Simulation summary

compound; space group; case; functional; remark; result; measured
Co₂Fe; I4/mmm, no. 139; -; r2SCAN + spin-orbit coupling; -; "orbital moments (spins along c, Co) 0.061 μB; orbital moments (spins along a, Co) 0.065 μB"; -
ordered Mg₀.₅Cd₀.₅Se; P2₁/m, no. 11; -; HSE06 hybrid DFT; -; theoretical band gap 1.80 eV; -
spinel Na₂O₄W; -; -; GW (G₀W₀@r2SCAN); -; theoretical band gap 7.87 eV; -
Ga₂InSeTe₂; Cm, no. 8; (001)-plane biaxial strain: +3%, cell clamped out of plane; r2SCAN+D3(BJ); -; lowest optical phonon at the zone centre (negative if imaginary) 36.72 cm⁻¹; -
Sc3Au4Ga2; C2/m; -; r2SCAN meta-GGA; -; states at Fermi level with spin-orbit coupling 0.43 per eV per atom; -
PdPtZn; Cm, no. 8; -; r2SCAN meta-GGA; -; "mean Bader basin volume (Pd) 15.2 Å³; mean Bader basin volume (Pt) 17.6 Å³; mean Bader basin volume (Zn) 10.4 Å³"; -
Ge₂LaPt₂; I4/mmm, no. 139; keeping the LaFe₂Ge₂ lattice; HSE12; -; lowest optical phonon at the zone centre (negative if imaginary) 54.37 cm⁻¹; -
CdCu₄S₈Sn₂Zn; P4̄2m, no. 111; Cd monovacancy (V_Cd), Δμ at the growth limit of lowest defect ΔHf; r2SCAN with HSE06 band edges; further charges may be stable; "formation energy with Fermi level at valence band top (charge 0) 2.14 eV; formation energy with Fermi level at valence band top (charge -2) 2.54 eV"; -
Cs₃F₉Hg₂Ni; P3̄m1, no. 164; -; r2SCAN+U; -; magnetic moment 0.00 μB/atom; -
Nb9VO25; I-4; (100) surface, ending in half a plane of O over NbO2, from the bulk band edges; r2SCAN meta-GGA; -; surface electron affinity 5.02 eV; -
BaAg2HfF8; P2/m; -; r2SCAN meta-GGA; -; "energy above hull 97 meV/atom; cohesive energy 4.85 eV/atom; density 5.84 g/cm³; formation energy with spin-orbit coupling -3.087 eV/atom"; -
Cl₈H₂TcTl; C2/m, no. 12; -; r2SCAN+rVV10; -; "Neel temperature 77 K; mean field temperature 180 K; Curie Weiss temperature 138 K; magnon bandwidth 88 meV; fastest magnon speed 18 km/s; slowest magnon speed 3.0 km/s"; -
N₂Sr; I4/mmm, no. 139; (110) face, N2Sr termination above N2Sr; r2SCAN meta-GGA; -; "outer atoms move out from slab middle (Sr) -0.09 Å; outer atoms move out from slab middle (N) 0.00 Å"; -
CaLa2Au8; C2/m; -; r2SCAN meta-GGA; -; states at Fermi level with spin-orbit coupling 0.28 per eV per atom; -
Al₃Ca₃Cu₂; Pnma, no. 62; -; r2SCAN meta-GGA; -; "field gradient Vzz (Cu) -0.87 ×10²¹ V/m²; field gradient's asymmetry (Cu) 0.99; quadrupole coupling size (Cu) 4.61 MHz; highest NQR line (Cu) 2.66 MHz"; -
ordered Cs₀.₅Rb₀.₅O₂; C2/m, no. 12; -; HSE06 hybrid DFT; -; sizes of the largest moments within atomic spheres (O) 0.32 μB; -
BeLiN; P2₁/c, no. 14; interstitial H (Hᵢ), Δμ at the growth limit of lowest defect ΔHf; r2SCAN with HSE06 band edges; -; "formation energy with Fermi level at valence band top (charge +1) -0.61 eV; formation energy with Fermi level at valence band top (charge -1) 4.13 eV"; -
PdTi₂Zr; P4/mmm, no. 123; -; r2SCAN meta-GGA; -; "reflectance (450 nm) 53 %; reflectance (550 nm) 59 %; reflectance (633 nm) 63 %; reflectance (650 nm) 64 %"; -
CaAg5Ga; I-4m2; -; PET-OMAD-S (machine-learned potential); -; "shear modulus (Hill average) 24.09 GPa; Young's modulus (Hill average) 65.78 GPa; elastic constant C11 107.0 GPa; elastic constant C12 75.48 GPa; elastic constant C13 54.04 GPa; elastic constant C33 152.2 GPa"; -
AlGe₄Ni₁₅; P4/mmm, no. 123; -; r2SCAN meta-GGA; -; formation energy -0.28 eV/atom; -
ordered Hf₀.₅Zr₀.₅O₂; Cmmm, no. 65; Fe substitutional on Hf (Fe_Hf); r2SCAN with HSE06 band edges; -; "unpaired electrons (charge +1) 3; unpaired electrons (charge 0) 4; unpaired electrons (charge -1) 5; unpaired electrons (charge -2) 4; unpaired electrons (charge -3) 3"; -
RhSnTi; P6₃/mmc, no. 194; -; r2SCAN meta-GGA; -; theoretical band gap with spin-orbit coupling 0.00 eV; -
FeLa₃MnS₇; P6₃, no. 173; absolute temperature 300 K; r2SCAN meta-GGA; -; "cubic forces at classical thermal displacements percent of harmonic 19; four phonon percent of heat carrying phonons scattering 6; tunnelling percent of conductivity 15"; -
epsilon-InSe; -; +3.38% [11̄00]/[0001] shear strain; PET-OMAD-S+D3(BJ) (machine-learned potential); -; lowest optical phonon at the zone centre (negative if imaginary) 20.22 cm⁻¹; -
Mo2SeS3; P3m1; -; r2SCAN+rVV10; -; "field gradient Vzz (Se) -10.4 ×10²¹ V/m²; field gradient's asymmetry (Se) 0.00"; -
Mo(110) [Im3̄m]/SrTiO₃(110) [Pm3̄m]; -; -; r2SCAN+rVV10 with HSE06 band edges; this method failed a lab check: a barrier's change between two metals on one substrate; "electron barrier 0.14 eV; hole barrier 3.19 eV"; -
Pm-3n V3Sb(111) on R-3m MoB2(01-12); -; -; r2SCAN+rVV10; -; "work of separation 5.00 J/m²; shortest distance across 2.13 Å; contact potential -0.37 eV"; -
Gd2HfO5; C2/c; -; r2SCAN meta-GGA; -; elastic constant (C46) 12.7 GPa; -
AsCo₂Ni; Cmcm, no. 63; double counting: fixed, bands: r2scan, kelvin: 600; r2SCAN+DMFT at 600 K with a fixed double counting; -; magnetic ions' share of the states at the poorer edge of the gap by DMFT, taken as 0 if there is no gap or a wide band sets it 0.00 %; -
I4/m Ti5Se4(100) on I4/mmm Bi2O2Te(103); -; -; r2SCAN+rVV10; -; shortest distance across 1.80 Å; -
MgPu2Br6; C2/m; -; r2SCAN+rVV10; -; magnetisation 0.51 T; -
MgN₂Sn; R3̄m, no. 166; -; B1WC; -; theoretical smallest direct gap 3.499 eV; MgN2Sn (alloy, Fm-3m): band gap 2.3 eV